Calculated properties

Task: estimate the r²SCAN+rVV10 result for CuSeS3 in P21.
Answer: mass per unit volume 3.75 g/cm3, energy relative to competing phases 28 meV atom⁻¹, cohesive energy E_c 3.31 eV atom⁻¹ and density of states at the Fermi level 0.33 per eV per atom

Task: estimate the rigid-ion Morse (force field) result for GdScO3 in Pnma, No. 62 (-2% uniaxial deformation along [001]).
Answer: volume per atom 13 Å³ per atom
When unstrained GdScO3 (Pnma) is measured, the volume is 12.47 Å³/atom (diffraction).

Q: What does r²SCAN give for Tb12Re5C15 in P-62m, No. 189?
A: The volume-normalized absorption cross section of a small nanosphere in water (400–700 nm) is 12 μm²/μm³ and the volume-normalized absorption cross section of a small nanosphere in water (700–1350 nm) is 4.3 μm²/μm³.

Task: estimate the r²SCAN result for the (10-10) ZrTaPd6 surface in P63/mmc, No. 194.
Answer: E_surf 1.9 J/m2

Task: estimate the r²SCAN result for the (20-1) surface of La2Y3Pd2 in C2/m (ending in half a plane of La over La).
Answer: E_vac − E_F 2.8 eV

Task: estimate the r²SCAN result for TiRuAl5 in P4/mmm, No. 123.
Answer: room-temperature resistivity 15 μΩ-cm

Task: estimate the r²SCAN result for the (3 1 0) CaMg8Ni4 surface in I4/mmm, No. 139 (without spin polarization).
Answer: E_surf 1.0 J/m2

Q: What does HSE06 give for RbIrF6 in R-3m?
A: The computed minimum direct band gap is 2.02 eV.

Q: What does r²SCAN give for Sc4Rh2InGa in R-3m, No. 166?
A: The nearest-neighbour bond length d(Sc–Ga) is 2.80 angstrom, the nearest-neighbour bond length d(Sc–Rh) is 2.84 angstrom and the nearest-neighbour bond length d(Sc–In) is 2.92 angstrom.

Q: What does r²SCAN give for SrTiO3 in Imma?
A: The orientationally averaged electronic relative permittivity ε_r,∞ is 5.646 and the static refractive index n(0) averaged over directions is 2.376.
Measurements on SrTiO3 (Pm-3m) find an electronic permittivity of 6.1 (refractive index squared) and a refractive index of 2.2907 (at 1400 nm).

Q: What does r²SCAN give for YAuS2 in Pnma, No. 62?
A: The energy above the convex hull is 32 meV atom⁻¹, the cohesive energy E_c is 4.88 eV atom⁻¹, the mass per unit volume is 6.05 g/cm3 and the ΔH_f (incl. SOC) is -1.506 eV atom⁻¹.

Task: estimate the HSE06 result for Cs2HgPu3O12 in C2/m, No. 12.
Answer: computed bandgap energy 2.4 eV

Q: What does HSE06 give for a Se_{Bi} center in Ca2Bi2Se5 in P-3m1, No. 164 (remark: further charges may be stable)?
A: The E(1+/1-) - E_VBM is 0.66 eV and the E_CBM - E(1+/1-) is 0.78 eV.

Q: What does HSE06+D3 give for Ca3MgTeSeBr4 in R3m, No. 160?
A: The net magnetic moment μ is 0.0 Bohr magnetons per atom.

Q: What does a dielectric-dependent hybrid+SOC give for the Y0.5Bi0.5ScO3/CaHf0.25Ti0.75O3 heterojunction, pseudomorphic on NaTaO3(001) (remark: this method failed a lab check: barrier for electrons)?
A: The CBO (CaHf0.25Ti0.75O3 − Y0.5Bi0.5ScO3) is -1.236 eV.

Task: estimate the HSE06 result for Na2LiInF6 in P21/c, No. 14.
Answer: computed minimum direct band gap 7.68 eV and computed band gap with SOC 7.67 eV